Compound & Symmetry & System & Functional & Result & experiment \\
\hline
tetragonal BaPtGe3 & I4mm, no. 107 & - & r2SCAN meta-GGA & density 8.44 g/cc; energy above the convex hull of competing phases -63 meV per atom; cohesive energy E_c 4.55 eV per atom; Fermi-level density of states 0.31 per eV per atom & - \\
α-Sn & Fd-3m & at 0.5 GPa & DFT (PBEsol) & volume 34.6 A^3/atom & Sn (Fd-3m) at ambient pressure: volume 34.19 Å³/atom (diffraction) \\